Computed values

| formula | space group | case | expt. | functional | remark | cell volume per atom [Å^3/atom] |
|---|---|---|---|---|---|---|
| 3R-NbSe2 | R3m, No. 160 | -0.5% [11-20] uniaxial strain | unstrained NbSe2 (R3m): volume = 21.62 Å³/atom (diffraction) | rVV10 | - | 23 |
| Ca3TeSe2 | C2/m | - | - | DFT-r2SCAN | - | 28 |
| Al2HfS5 | I-4m2 | - | - | r²SCAN+rVV10 | - | 20 |
| Nb | Im-3m | - | volume = 17.98 Å³/atom (diffraction) | DFT-r2SCAN | - | 18 |
| monoclinic Au2Pd3Sn2 | C2/m, No. 12 | - | - | DFT-r2SCAN | - | 17 |
| hexagonal LaZnAl | P63mc, No. 186 | - | - | PET-MAD-S 1.6 (machine-learned potential) | doubtful: it relaxed to a cell whose proportions differ from the given one's by over 8% | 24 |
| triclinic C3H20Cl2N2O5Pt | P-1, No. 2 | at 1 gigapascals | C3H20Cl2N2O5Pt (P-1) at ambient pressure: volume = 9.32 Å³/atom (150 K, diffraction) | r²SCAN+D3(BJ) | - | 8 |
| tetragonal CaZrIr2Al | I-4m2, No. 119 | - | - | DFT-r2SCAN | - | 20 |